When tetragonal NiTa2H2 in I-4 is calculated with r²SCAN, the volume is 10.3 Å³ per atom. When the (0001) facet of trigonal MoBS3 in P-3m1 is calculated with r2SCAN+D4, the surface energy is 0.11 J/m². When orthorhombic Ru2DyB2 in Fddd is calculated with GGA-PBE, the volume is 14.4 Å³ per atom. We ran DFT-LDA on a sheet of MoSeTe in Pnma (1 layer) and found that its surface ionization energy is 5.25 eV. We ran r²SCAN on triclinic Li2Dy3O10B3 in P1 and found that its static dielectric constant is 12.0. When tetragonal InScN2 in P-4m2 (biaxially strained by -1% in the (001) plane) is calculated with GGA-PBEsol, the shear modulus (Hill average) is 42.86 GPa, the Young's modulus (Hill average) is 117.1 GPa, the elastic constant C11 is 238.1 GPa, the elastic constant C12 is 75.61 GPa and the elastic constant C13 is 125.3 GPa. Experimentally, MnKP (P4/nmm) has an ordered moment of 3.96 μB (powder, for Mn, 12 K, neutron diffraction). When tetragonal MnKP in P4/nmm is calculated with r2SCAN+rVV10, the largest atomic moment is 3.89 μB, the magnetisation is 0.00 T and the lead of parallel spins over the best other order is -472 meV per magnetic atom. We ran r2SCAN on CuAlO2–CuGaO2 alloy (50% CuGaO2) doped with Mg to 10^19.9 cm⁻³, grown at 700 °C, anion share 0.9, copper share 1 and a hydrogen partial pressure of 10^−2 bar, with a post-growth anneal at 600 °C (remark: hydrogen from H2 or its compound with the anion, whichever gives it the lower chemical potential) and found that its log10 of the holes per cm³ is 18.73 and its supersaturation is -0.550 eV.